DFT results

Q: What does r2SCAN give for Mn₅Co₈Ga₃ in R-3m?
A: The G-modulus is 104 GPa, the modulus of elasticity is 259 GPa, the Poisson's ratio is 0.25, the D_calc is 8.47 g/cm3, the B is 174 GPa and the universal anisotropy index (5G_V/GR + KV/KR − 6) is 1.1.

Q: What does r2SCAN give for HfZrPd₂Ag₂In₂ in P-4m2?
A: The reflectance (λ = 450 nm) is 40 %, the reflectance (λ = 550 nm) is 38 %, the reflectance (λ = 633 nm) is 46 % and the reflectance (λ = 650 nm) is 48 %.

Q: What does r2SCAN + spin-orbit coupling give for negative charge carriers (e⁻) in Ba₂InAlO₅ in P6₃/mmc?
A: The thermopower at 600 K for a doping level of 1e+18 cm⁻³ is -490 μV K⁻¹, the thermopower at 600 K for a doping level of 1e+19 cm⁻³ is -295 μV K⁻¹ and the thermopower at 600 K for a doping level of 1e+20 cm⁻³ is -120 μV K⁻¹.

Task: estimate the r2SCAN+rVV10 result for nevskite (BiSe) in P-3m1.
Answer: centroid of the phonon DOS 95 cm-1, TD derived from the average phonon frequency 183 K, width of the largest phonon bandgap 0 cm-1, phonon zero-point energy EZP 17.7 meV atom⁻¹ and specific heat at constant volume at 298 K 0.170 kJ/(kg K)

Q: What does r2SCAN give for Cr₅Se₈ in P-3m1?
A: The free-carrier plasma frequency is 1.92 eV, the root mean square (RMS) electron velocity on the Fermi surface is 3.29 ×10⁵ m/s, the λ × ρ0 is 46.5 ×10⁻¹⁶ Ω m², the smallest principal plasma frequency is 1.45 eV, the max. plasma freq. is 2.12 eV and the figure of merit ρλ along the optimal transport axis is 38.5 ×10⁻¹⁶ Ω m².

Q: What does r2SCAN + spin-orbit coupling give for Cr₂MnC in Cmcm?
A: The m_orb(Cr) for M ∥ b is -0.005 μ_B.

Task: estimate the r2SCAN with HSE06 band edges result for a beryllium monovacancy (VBe) in Be₂TeSe in I-42d (remark: further charges may be stable).
Answer: emission FWHM at 300 K for electron capture in charge state -1 0.28 eV

Task: estimate the r2SCAN+rVV10 result for GeAsTe in Pnna (300 K).
Answer: 3rd-order/2nd-order force ratio in percent for thermal displacements with classical statistics 17, four-phonon percentage of the total scattering rate of heat-carrying phonons 11 and tunnelling contribution as a percentage of thermal conductivity 3

Q: What does r2SCAN+rVV10 give for V₂Te₃Se in Pm?
A: The stiffness coefficient c11 is 87.3 GPa, the stiffness coefficient c12 is 29.6 GPa, the stiffness coefficient c13 is 21.1 GPa, the stiffness coefficient c22 is 94.7 GPa, the stiffness coefficient c23 is 22.1 GPa and the stiffness coefficient c33 is 42.6 GPa.

Task: estimate the r2SCAN result for Pd₄AgSe in P2₁/m.
Answer: interband contribution to ε2 at 3 eV 12 and interband contribution to ε2 at 5 eV 4.5

Q: What does r2SCAN give for InPS₄ in I-4?
A: The average frequency weighted by the In partial VDOS is 118 cm-1, the average frequency weighted by the P partial VDOS is 407 cm-1 and the average frequency weighted by the S partial VDOS is 247 cm-1.

Task: estimate the r2SCAN result for TiMnRuSn in I-4m2.
Answer: Mn-projected spin moment magnitude from a calculation with spin-orbit coupling 3.70 μ_B

Q: What does HSE06 give for zinc blende CaTe?
A: The volume is 44.7 Å³/atom.
Experiment gives CaTe (Fm-3m) a volume of 31.93 Å³/atom (diffraction).

Task: estimate the HSE06 + spin-orbit coupling result for holes in MgHgO2 in R-3m.
Answer: (PF/τ)_max (300 K) 16 ×10¹⁰ W/(m K² s), (PF/τ)_max (600 K) 47 ×10¹⁰ W/(m K² s) and (PF/τ)_max (900 K) 75 ×10¹⁰ W/(m K² s)

Q: What does r2SCAN+U give for RbCo(SO4)2 in P-1?
A: The electron DOS mass mde is 19 m₀, the effective density of states in the conduction band at 300 K is 2.1e+21 per cm³, the ΔE to next CB (same spin) is 0.17 eV, the effective hole mass is 7.7 m₀, the valence-band density-of-states effective mass is 11 m₀ and the 300 K effective density of valence-band states NV is 8.7e+20 per cm³.

Task: estimate the r2SCAN result for FeNi6Cu in P-6m2.
Answer: free-carrier plasma frequency 6.07 eV, root mean square (RMS) electron velocity on the Fermi surface 4.97 ×10⁵ m/s, λ × ρ0 8.91 ×10⁻¹⁶ Ω m², smallest principal plasma frequency 5.88 eV, max. plasma freq. 6.16 eV and figure of merit ρλ along the optimal transport axis 8.32 ×10⁻¹⁶ Ω m²

Q: What does r2SCAN+rVV10 give for C12H8Cl2N2O4S in P-1?
A: The nearest-neighbour bond length d(H–N) is 1.02 Å, the nearest-neighbour bond length d(C–H) is 1.08 Å, the nearest-neighbour bond length d(O–N) is 1.22 Å, the nearest-neighbour C–C distance is 1.38 Å, the nearest-neighbour bond length d(O–S) is 1.43 Å and the nearest-neighbour bond length d(C–Cl) is 1.73 Å.

Task: estimate the PBEsol result for Tl2TeS4 in I4/m.
Answer: enthalpy of formation -0.07 eV per atom

Q: What does PBEsol give for CdO in Fm-3m?
A: The volume is 12.9 Å³/atom.
When it is measured, the volume is 12.95 Å³/atom (diffraction).

Q: What does r2SCAN+rVV10 give for tetragonal HfSiO₄ (110) covered by W (110) [Im-3m], fit 2 (remark: this method failed a lab check: work of separation)?
A: The interface separation energy is 1.67 J/m².

Task: estimate the r2SCAN+rVV10 result for C₁₅H₁₂ClN₃O in P-1.
Answer: average Bader volume of C 9.7 Å^3, average Bader volume of H 6.1 Å^3, average Bader volume of O 18.3 Å^3, average Bader volume of N 13.1 Å^3 and average Bader volume of Cl 28.7 Å^3

Task: estimate the r2SCAN+SOC result for Al₅P₂AsBi₂ in C2.
Answer: enthalpy of formation -0.35 eV per atom

Task: estimate the r2SCAN result for LaPt₂Cu in R-3m.
Answer: nearest-neighbour bond length d(Pt–Cu) 2.58 Å and nearest-neighbour bond length d(La–Pt) 3.03 Å

Q: What does r2SCAN+rVV10 give for La₆BiSb₂Se₃ in C2/m?
A: The size of the Sb NMR quadrupolar coupling CQ is 23.2 MHz and the highest NQR transition frequency for Sb is 6.94 MHz.

Task: estimate the HSE06+D3(BJ) result for Se in C2/m (at 8 GPa).
Answer: volume 19.6 Å³/atom
Measurements on Se (P21/c) at ambient pressure find a volume of 28.47 Å³/atom (173 K, diffraction).

Q: What does r2SCAN+D3(BJ) give for a two-dimensional crystal of Nb₂Mo₂O₁₁ in R-3m (layer count 1)?
A: The enthalpy of formation is -2.38 eV per atom.

Q: What does r2SCAN+rVV10 give for C₄H₁₀N₈O₈ in P2₁/c?
A: The energy above the ground-state hull is 599 meV atom⁻¹, the atomisation energy per atom is 4.04 eV per atom and the D_calc is 1.90 g/cm3.

Task: estimate the Boltzmann equation in PET-MAD, on a structure that the potential relaxed and DFT didn't result for 2H-MoS2 in P63/mmc (temperature: 300).
Answer: mean lattice thermal conductivity κL at 300 K (BTE, machine learning potential) 61.20 W/m·K, average lattice thermal conductivity without isotope scattering at 300 K from the Boltzmann transport equation with a machine-learned interatomic potential 72.51 W/m·K, average phonon linewidth as a percentage of frequency at 300 K from a BTE calculation with a machine learning potential (MLP) 0.30 %, off-diagonal fraction κOD/κL at 300 K (phonon Boltzmann transport, MLFF) 0.00 %, four-phonon scattering fraction for heat-carrying phonons at 300 K (BTE, MLIP) 4.0 % and phonon MFP at 50% of cumulative κL at 300 K from the Boltzmann transport equation with an MLIP 168.8 nm
In the lab, it shows a thermal conductivity of 50 W/(m K) (multilayer, approximate).

Task: estimate the r2SCAN+rVV10 result for Er₆MnTe₂ in P-62m.
Answer: Mn site magnetic moment without 4f moments 3.33 μ_B

Task: estimate the r2SCAN+rVV10 result for orthorhombic Ta₃N₅ (001) covered by orthorhombic ZnAs (001).
Answer: interface separation energy 1.31 J/m², shortest interatomic distance across the interface 1.97 Å and interface dipole potential step ΔV 1.01 eV

Task: estimate the TASK result for a titanium atom occupying an aluminum lattice site (TiAl) (site 2 of 2) in CaAl₂O₄ in P2₁/m (1/16 substitution).
Answer: cell spin magnetic moment 1 μ_B and maximum spin magnetic moment on a single atom 0.811 μ_B

Task: estimate the r2SCAN+U result for spinel CoRh₂O₄ (600 K).
Answer: lattice contribution to the thermal conductivity 27 W/m·K, lattice thermal conductivity κl in the absence of isotopic disorder 27 W/m·K, phonon thermal conductivity κph in grains of size 100 nm 15 W/m·K, thermal diffusivity α (lattice only) 7.7 mm²/s, constant-volume volumetric heat capacity ρc_v 3.45 MJ/(m³ K) and heat-capacity-weighted anharmonic phonon linewidth as a percentage of frequency 0.78